First-principles data

HSE predicts that Zn2GeSiAs4 (I-4) has a computed least direct gap of 1.47 eV, a density of 4.97 g/cm³ and an energy above competing phases of 0 meV/atom.
HSE gives Na3HfNbSi3O12 (Cc) a computed least direct gap of 4.97 eV and a density of 3.84 g/cm³.
r²SCAN gives Ag3Ga(PO4)2 (C2/m) a computed least direct gap of 2.20 eV.
HSE gives BaGeTeO6 (P-6c2) a computed least direct gap of 5.32 eV.
HSE gives Ga2ZrCl6 (P2_1/c) a computed least direct gap of 3.43 eV and a computed band gap with spin-orbit coupling of 3.43 eV.
HSE gives C13H13N3O2 (P2_1) a computed least direct gap of 4.84 eV and a computed band gap with spin-orbit coupling of 4.76 eV.
HSE gives K2FeBr4 (P-1) a computed least direct gap of 3.62 eV.
HSE gives YInTe2 (P2/m) a computed least direct gap of 1.42 eV, a computed band gap with spin-orbit coupling of 0.95 eV and a computed least direct gap with spin-orbit coupling of 1.30 eV.
HSE gives Ca6PN2I3 (C2/m) a computed least direct gap of 2.98 eV, a computed band gap with spin-orbit coupling of 2.93 eV and a computed least direct gap with spin-orbit coupling of 2.97 eV.
HSE predicts that Hg3As2Br2 (P-1) has a computed least direct gap of 1.87 eV, a computed band gap with spin-orbit coupling of 1.46 eV and a computed least direct gap with spin-orbit coupling of 1.89 eV.
HSE predicts that CaBi2SnO8 (Cmmm) has a computed least direct gap of 1.00 eV, a computed band gap with spin-orbit coupling of 1.05 eV and a computed least direct gap with spin-orbit coupling of 1.05 eV.
r²SCAN predicts that EuB8O11(OH)4 (P21) has a computed least direct gap of 0.88 eV.
r2SCAN+U predicts that Mn3GeO4 (Pmn2_1) has a computed least direct gap of 2.06 eV.
optB86b-vdW predicts that monoclinic ZrO2 (P21/c) has a computed least direct gap of 3.69 eV. Experiment gives ZrO2 (P21/c) a smallest direct gap of 5.3 eV (monoclinic, electron energy loss spectroscopy).
r²SCAN gives RuOF (P4_2/m) a computed least direct gap of 0.47 eV.
HSE gives IrSbAs (P2_1/c) a computed least direct gap of 1.40 eV.
HSE gives ZnAsF5 (C2/c) a computed least direct gap of 6.56 eV and a computed band gap with spin-orbit coupling of 6.52 eV.
r²SCAN predicts that Ca4GeP4 (P4_2/nmc) has a computed least direct gap of 0.42 eV.
HSE predicts that K2PbBi2O6 (C2/m) has a computed least direct gap of 2.55 eV, a computed band gap with spin-orbit coupling of 2.31 eV and a computed least direct gap with spin-orbit coupling of 2.31 eV.
HSE gives CsRhMo2O8 (P-3m1) a computed least direct gap of 3.62 eV and a computed band gap with spin-orbit coupling of 3.43 eV.
PBE0 predicts that orthorhombic LaRhO3 has a computed least direct gap of 2.91 eV. When it is measured, the band gap is 1.35 eV.
HSE gives Sr2YAlTe5 (Cmc2_1) a computed least direct gap of 1.90 eV, a computed band gap with spin-orbit coupling of 1.50 eV and a computed least direct gap with spin-orbit coupling of 1.63 eV.
HSE06+D3 predicts that ErH2(BH4) (P-1) (remark: 4f levels left out) has a computed least direct gap of 2.38 eV.
HSE predicts that Be2Mn2Al3Ir5Se16 (P2/m) has a computed least direct gap of 1.67 eV.